Calculated properties

When rutile germania (space group P4₂/mnm, #136) is calculated with HSE, the calculated direct band gap is 3.74 eV and the bandgap calculated with spin–orbit coupling (SOC) is 3.74 eV. Measurements on GeO2 (P42/mnm) find a band gap of 4.68 eV (rutile, 10 K, optical absorption) and a band gap of 4.68 eV (rutile).
When Ba₄CaInPt₂ (space group I4/mcm, #140) is calculated with r²SCAN, the mass density is 6.16 g/cm^3, the energy above the convex hull of competing phases is 38 meV per atom, the atomization energy per atom is 3.67 eV atom⁻¹ and the electronic density of states at the Fermi level N(EF) is 0.59 per eV per atom.
We ran r²SCAN on InSr₅Zn₄ (space group P4/mmm, #123) and found that its unscreened Drude plasma energy is 4.68 eV, its lowest principal unscreened plasma frequency is 4.16 eV, its lowest bulk plasmon energy is 9.48 eV, its plasmonic quality factor −ε1/ε2 at 633 nm is 0.60, its total solar absorptance of an opaque surface is 32 % and its visible light transmittance of a 10 nm film is 37 %.
When electron carriers in As₂Cs₂Sn (space group Ibam, #72) is calculated with r2SCAN with spin–orbit coupling, the Seebeck coefficient at 900 K and a carrier concentration of 1e+18 cm⁻³ is -756 uV/K, the Seebeck coefficient at 900 K and a carrier concentration of 1e+19 cm⁻³ is -566 uV/K, the Seebeck coefficient at 900 K and a carrier concentration of 1e+20 cm⁻³ is -367 uV/K and the Seebeck coefficient at 900 K and a carrier concentration of 1e+21 cm⁻³ is -166 uV/K.
When BaIrSnGe2 (space group I4mm) is calculated with r²SCAN, the DOS(EF) is 0.33 per eV per atom.
We ran r2SCAN+U on O₆UV₂ (space group P3̄1m, #162) and found that its dNN(V–O) is 1.99 Å and its dNN(U–O) is 2.13 Å.
When Fe3VSe4 (space group P-4) is calculated with r²SCAN, the avg. on-site spring constant k of Fe is 129 N/m, the avg. on-site spring constant k of V is 240 N/m and the avg. on-site spring constant k of Se is 147 N/m.
When YScAg4 (space group Cmmm) is calculated with r²SCAN, the 4d-projected local density of states at the Fermi level per eV per yttrium atom is 0.58, the 3d-projected local density of states at the Fermi level per eV per scandium atom is 0.69 and the 4d-projected local density of states at the Fermi level per eV per silver atom is 0.022.
We ran r²SCAN on Ni5Rh2Cu2 (space group C2/m) and found that its average partial charge on nickel by Bader partitioning is 0.08 e, its average partial charge on rhodium by Bader partitioning is -0.29 e and its average partial charge on copper by Bader partitioning is 0.10 e.
We ran r2SCAN with HSE06 band edges on substitutional magnesium on the copper site in CdCu₂SSe₃Si (space group Cm, #8) (remark: further charges may be stable) and found that its transition level ε(0/+) measured from the VBM is 1.66 eV and its transition level ε(0/+) measured down from the CBM is 0.02 eV.
When Nb₈Ni₂PdSb₄ (space group I4̄2m, #121) is calculated with r²SCAN, the zz component of the Sb electric-field-gradient tensor in its principal axis system is -3.88 ×10²¹ V/m², the asymmetry parameter of the electric field gradient at Sb is 0.36, the modulus of the antimony nuclear quadrupole coupling e²Qq/h is 50.9 MHz and the highest Sb NQR frequency is 14.9 MHz.
We ran r2SCAN+rVV10 on O₈V₂W(001) (space group Pmmn, #59) (remark: may be polar) and found that its γ_surf is 1.87 J m-2.
We ran DFT-LDA on MgScZr₂ (space group P4mm, #99) and found that its density of states within about 0.2 eV of the Fermi energy is 1.209 states/eV per atom and its ⟨vF⟩ is 1.910 10⁵ m/s.
When C14H18O12S2Zn (space group P-1) is calculated with r2SCAN with spin–orbit coupling, the spin-splitting energy ΔE (VB) is 0.00 meV, the spin-splitting parameter α of the valence band is 0.00 eV Å, the conduction-electron spin splitting is 0.00 meV and the spin-splitting coefficient αCB is 0.00 eV Å.
When CoNi₂Zr (space group P4/mmm, #123) is calculated with r²SCAN, the saturation magnetisation μ_0M_s is 0.17 T and the spin polarization at the Fermi level is -87 %.
When F₆NaRuTl (space group P312, #149) is calculated with r²SCAN, the onset of opposite-spin states below the top of the valence band is 0.68 eV and the opposite-spin conduction band edge above the CBM is 1.66 eV.